cubic antiperovskite Sr3GeO (#221) / r2SCAN+rVV10 / volume 25.3 Å³/atom [observed: Sr3GeO (Pnma): volume = 25.73 Å³/atom (diffraction)]
Cu3LaSi (#63) / DFT (r2SCAN) / volume 17.2 Å³/atom
InLaBaO4 (#14) / DFT (r2SCAN) / volume 16.3 Å³/atom
Pt2Mg3Sr (#191) / DFT (r2SCAN) / volume 21.4 Å³/atom
C6H6N4O2 (#2), under 4 GPa pressure / r2SCAN+D3(BJ) (remark: doubtful: the cell isn't fully relaxed) / volume 7.8 Å³/atom [observed: C6H6N4O2 (P-1) at ambient pressure: volume = 9.31 Å³/atom (153 K, diffraction)]
BiGaO3 (Pmc21) / DFT (r2SCAN) / volume 12.9 Å³/atom
K2Cs2SSe (P4mm) / DFT (LDA) / volume 35.4 Å³/atom
ZnIr2Hf (#123) / HSEsol+SOC / volume 15.0 Å³/atom
ordered Cd0.25Hg0.25Zn0.5S (#156) / PET-OMAD-S+D3(BJ) (machine-learned potential) / volume 21.4 Å³/atom
HfCdAg2Se2Te2 (#42) / DFT (r2SCAN) / volume 30.7 Å³/atom
ordered Si0.5Ge0.25Sn0.25 (#160), under 2 GPa pressure / GFN1-xTB (tight binding) / volume 23.9 Å³/atom
C6H3I3 (P212121), at 6 GPa / HSE06+D3 / volume 14.4 Å³/atom [observed: C6H3I3 (P212121) at ambient pressure: volume = 18.62 Å³/atom (161 K, diffraction)]
NbV2O7 (Pa-3) / DFT (r2SCAN) / volume 16.7 Å³/atom
W2Hf2N3 (#44) / MACE-MPA-0 (machine-learned potential) / volume 12.2 Å³/atom
BaBe13 (Fm-3c) / DFT (PBEsol) / volume 10.4 Å³/atom
hcp Zn / vdW-DF-cx / volume 14.3 Å³/atom [observed: volume = 15.21 Å³/atom (diffraction)]
Mg4PbS3Se2 (#44) / DFT (PBEsol) / volume 26.1 Å³/atom
Cu5Pt6Hf (#65) / DFT (r2SCAN) / volume 14.1 Å³/atom
ordered Sn0.4Si0.2Ge0.4 (#160) / r2SCAN+SOC / volume 26.9 Å³/atom
Y2NiIrIn4 (Amm2) / DFT (r2SCAN) / volume 21.2 Å³/atom
CdSeTe (Te content 62.5%) (#186), random-alloy phase / r2SCAN+rVV10 / volume 32.2 Å³/atom
CuRh2Ni5 (#139) / DFT (r2SCAN) / volume 11.6 Å³/atom
LaSnF (P4/nmm) / DFT (r2SCAN) / volume 25.2 Å³/atom
Ir5NiS8 (#216) / DFT (r2SCAN) / volume 16.6 Å³/atom